Simulation summary

DFT-r2SCAN run on NiHf3Si3 (C2/m, No. 12) finished: ωp = 2.61 eV, root-mean-square Fermi velocity = 3.35 ×10⁵ m/s, product of electrical resistivity ρ and carrier mean free path λ = 25.6 ×10⁻¹⁶ Ω m², lowest plasma frequency ωp = 2.44 eV, maximum plasma frequency = 2.86 eV, ρ0λ along the best axis = 23.5 ×10⁻¹⁶ Ω m²
r2SCAN+rVV10 run on C3H6N6O5 (P2_1/c, No. 14) finished: E_hull = 468 meV/atom, E_coh per atom = 4.28 eV atom⁻¹, ρ_calc = 1.84 g cm⁻³
DFT-HSE06 run on Nb4Na2O11 (R-3c, No. 167) finished: calculated band gap Eg = 4.16 eV [measured: Nb4Na2O11 (C2/c): band gap 3.6 eV (powder)]
DFT-r2SCAN run on CrBeEr3S7 (P6_3, No. 173), at 600 K finished: frequency at 50% cumulative lattice thermal conductivity for 100 nm grains = 43 cm^-1, frequency at 90% cumulative lattice thermal conductivity for 100 nm grains = 195 cm^-1
DFT-r2SCAN run on SnPdZr (Pnma, No. 62) finished: solar-weighted absorptance of an optically thick sample = 46 %, visible light transmission (VLT) through a 10 nm film = 25 %, energy width ΔE of the hyperbolic window = 0.00 eV, ⟨ε2^inter⟩ (800–2500 nm) = 36
r2SCAN+rVV10 shifted to the HSE06 gap run on GdHICl (P6_3mc, No. 186) finished: energy at which direct absorption first reaches 1 per micrometre = 4.37 eV, calculated absorption onset relative to the band gap = 0.07 eV, energy at which direct absorption first reaches 10 per micrometre = 4.97 eV, absorption coefficient at 589 nm from direct transitions = 0.00 per μm, ideal solar cell efficiency for a 0.5 μm thick absorber with direct absorption only = 0.0 %
DFT-r2SCAN run on Gd3AlC (Pm-3m), -1.2% biaxial strain in the (001) plane finished: mean atomic volume = 23.6 Å^3/atom
r2SCAN with HSE06 band edges run on Ni3Zn/a-ZrO2 gate stack (remark: a learned potential made the glass; doubtful) finished: p-type Schottky barrier = 3.61 eV